formula	space group	system	method	remark	result	measured
orthorhombic BaZnF$_4$(010)/cubic ZnFe$_2$O$_4$(110)	-	-	r2SCAN+rVV10	-	work of separation W$_{sep}$ 0.77 J/m2; shortest distance across the interface 2.16 Å; interfacial dipole -1.05 eV	-
monoclinic Mg(NH$_3$)(H$_5$BN)$_2$	P2$_1$/c	-	r2SCAN+rVV10	-	electron effective mass 1.40 m₀	-
rhombohedral ScPd$_3$Ga$_3$	R$\bar{3}$	-	DFT (r2SCAN)	-	ΔE$_f$ -0.67 eV/atom	-
RuPd4	I4/m	-	DFT (r2SCAN)	-	Ru 4d partial density of states at the Fermi level per eV per Ru atom 1.49; Pd 4d partial density of states at the Fermi level per eV per Pd atom 0.80	-
CsAlSiO4	Pna21	at 300 K	DFT (r2SCAN)	-	C$_V$ per unit volume 1.73 MJ/(m³ K)	-
orthorhombic Sr$_2$InGeSe$_5$	Cmc2$_1$	-	r2SCAN+rVV10	-	modulus of rigidity 22.1 GPa; Young's modulus (Y) 56.9 GPa; Poisson's ratio (μ) 0.29; theoretical density 5.29 g/cc; K 42.6 GPa; universal anisotropy factor A$_U$ 1.0	-
monoclinic Na$_2$PdBr$_6$	P2$_1$/c	-	r2SCAN+rVV10 shifted to the HSE06 gap	-	calculated offset of the absorption onset above the band gap 0.09 eV; photon energy hν at the 10 per micron onset of direct absorption 2.05 eV; 589 nm absorption coefficient due to k-conserving transitions 18 per μm; ideal solar cell efficiency η (thickness L = 0.5 μm, direct absorption) 23.0 %	-
Zr3VSb2As2	P-6m2	-	SevenNet-0 (machine-learned potential)	-	ΔE$_f$ -0.75 eV/atom	-
Sr5Al2As6	Pbam	at 600 K	r2SCAN+rVV10	-	phononic part of the thermal conductivity for heat flow along the crystallographic a axis 1.3 W m-1 K-1; κ$_L$ along b 1.1 W m-1 K-1; c-axis lattice thermal conductivity 1.8 W m-1 K-1	-
orthorhombic ZnP$_2$	Pna2$_1$	-	SevenNet-0 (machine-learned potential)	-	bulk modulus B$_0$ 47 GPa	ZnP2 (P41212): bulk modulus = 63.6 GPa (single crystal, ultrasonic velocities)
orthorhombic Bi$_2$NiO$_5$	Pbam	-	r2SCAN+U+rVV10	-	V/N 13.3 A^3/atom	-
triclinic Ag$_3$Cu$_3$P$_2$S$_8$	P1	point defect Cu$_{\mathrm{i}}$	r2SCAN with HSE06 band edges	further charges may be stable	(+1/-1) level relative to the valence band maximum 1.72 eV; (+1/-1) level's depth below the conduction band minimum 0.61 eV	-
K2CaMgF6	P4/mmm	-	hybrid DFT (HSE06)	-	calculated band-gap energy 8.71 eV	-
Ca2SnS4	Fd-3m	-	r2SCAN+rVV10	-	bulk modulus B$_0$ 62 GPa	-
hexagonal Sr$_2$NiAuP$_2$	P$\bar{6}$m2	-	DFT (r2SCAN)	-	softest optical mode frequency at q = 0 (negative if unstable) 71.68 1/cm	-
monoclinic Gd$_2$MgPtO$_6$	P2$_1$/c	-	DFT (r2SCAN)	-	largest local spin moment inside an integration sphere 6.85 μ_B; energy difference E$_{non}$-AM − E$_{AM}$ between the most stable non-altermagnetic and altermagnetic orders -0.5 meV per magnetic atom	-
rhombohedral In$_2$Ga$_5$As$_7$	R3m	-	DFT (r2SCAN)	-	theoretical density 5.368 g/cc; mean nearest-neighbor separation 2.482 Å; length of lattice vector a 4.095 Å; unit cell dimension c 70.47 Å; average distance from the As site to its 4 nearest neighbors 2.512 Å	-
monoclinic Ag$_2$AuAlF$_6$	C2/m	-	r2SCAN+SOC	-	intrinsic conductivity per unit relaxation time (σ/τ) at T = 900 K 0.00026 ×10¹⁸ per Ω m s	-
hexagonal NbSe$_2$	P6$_3$/mmc	-	vdW-DF-cx	-	theoretical density 6.63 g/cc; formation energy ΔE$_{cp}$ relative to the most competing phases -30 meV/atom; DOS(E$_F$) 0.90 per eV per atom	density = 6.3 g/cm³
monoclinic CaScInTeSe$_6$	C2	-	DFT (r2SCAN)	-	ΔE$_f$ -1.09 eV/atom	-
Hf2N2Se	Immm	-	DFT (r2SCAN)	-	a-axis hole effective mass 0.30 m₀; hole effective mass along b 0.54 m₀; hole effective mass along the c axis 1.5 m₀	-
monoclinic Cs$_2$SrUSe$_4$	P2/m	-	hybrid DFT (HSE06)	-	calculated band-gap energy 2.38 eV	-
Ti6CoZn	I4/mmm	-	DFT (r2SCAN)	-	V/N 15.8 A^3/atom	-
(2 1 0)-oriented cubic K$_3$AuO surface	Pm$\bar{3}$m	a half-occupied layer of KAu termination above K$_2$O, from the bulk band edges	r2SCAN+rVV10	-	surface ionization energy 2.59 eV	-
orthorhombic IO$_2$F	P2$_1$2$_1$2$_1$	-	r2SCAN+rVV10	-	electron effective mass 1.30 m₀	-
orthorhombic Nb$_3$Mo$_2$Mn	Cmmm	-	DFT (r2SCAN)	-	Nb 4d partial density of states at the Fermi level per eV per Nb atom 0.51; Mo 4d partial density of states at the Fermi level per eV per Mo atom 0.47; Mn 3d partial density of states at the Fermi level per eV per Mn atom 0.77	-
fcc Pt(100)/tetragonal Ca$_4$As$_2$O(001)	-	-	r2SCAN+rVV10 with HSE06 band edges	this method failed a lab check: a barrier's change between two metals on one substrate	n-SBH 0.54 eV; p-SBH 1.32 eV	-
hexagonal HfZrNi$_4$Ga$_2$	P$\bar{6}$m2	-	DFT (r2SCAN)	-	elastic constant C$_{11}$ 285 GPa; elastic constant C$_{12}$ 129 GPa; elastic constant C$_{13}$ 108 GPa; elastic constant C$_{33}$ 269 GPa; elastic constant C$_{44}$ 63.3 GPa	-
Ga2O3	P63/mmc	-	r2SCAN+D3(BJ)-ATM	-	ΔE$_f$ -2.04 eV/atom	Ga2O3 (β, monoclinic, C2/m): formation enthalpy = -1089.1 kJ/mol
orthorhombic Ba$_3$ThSe$_7$	Imm2	-	hybrid DFT (HSE06)	-	calculated band-gap energy 1.87 eV	-
rhombohedral Rb$_3$La$_3$PuS$_8$	R$\bar{3}$m	-	r2SCAN+rVV10	-	shortest Pu–S bond length 2.72 Å; shortest La–S bond length 2.89 Å; shortest Rb–S bond length 3.35 Å	-
Nb2NiSe4	C2/m	-	DFT (r2SCAN)	-	shortest Ni–Se bond length 2.50 Å; shortest Nb–Se bond length 2.56 Å	-